First-principles data

Compound & Symmetry & Case & Functional & Volume [A^3/atom] & measured \\
\hline
ordered RbAuSe₀.₅Te₀.₅ & Amm2 & - & PET-OMat-S (machine-learned potential) & 39 & - \\
La₂SbTe & P4/mmm & - & r2SCAN+rVV10 & 34 & - \\
TlNiF₆ & R3̄ & - & r2SCAN+rVV10 & 12 & - \\
MoSn₂Se₆ & C2/m & - & r2SCAN+rVV10 & 25 & - \\
CuWS₄ & P2/c & - & PET-MAD-S 1.6 (machine-learned potential) & 18 & - \\
Y₁₂Co₆Ni & Im3̄ & - & DFT-r2SCAN & 23 & - \\
wurtzite GaN & - & - & DFT-HSE06 & 11 & volume = 11.52 Å³/atom (diffraction) \\
BaCuPuTe₄ & P2₁/m & - & r2SCAN+rVV10 & 31 & - \\
Ru₄Rh₅ & R3̄m & - & DFT-r2SCAN & 14 & - \\
CaCu2O2 & I41/amd & - & r2SCAN+U+rVV10 & 13 & - \\
Pb2SnSe2Te & P-3m1 & +1.5% biaxial strain in the (10-10) plane & DFT-r2SCAN & 31 & - \\
HgHfF6 & R-3 & - & DFT-PBEsol & 19 & - \\
YNiHgGe₂ & I4̄m2 & - & r2SCAN-L & 19 & - \\
Sr₂Mn₂OSe₂F₂ & I4/mmm & NM calculation & DFT-PBEsol & 15 & - \\
Ti₃TaCN₃ & P4/mmm & - & mBEEF & 10 & - \\
Mg₂BeN₂ & I4/mmm & - & revTPSS & 11 & - \\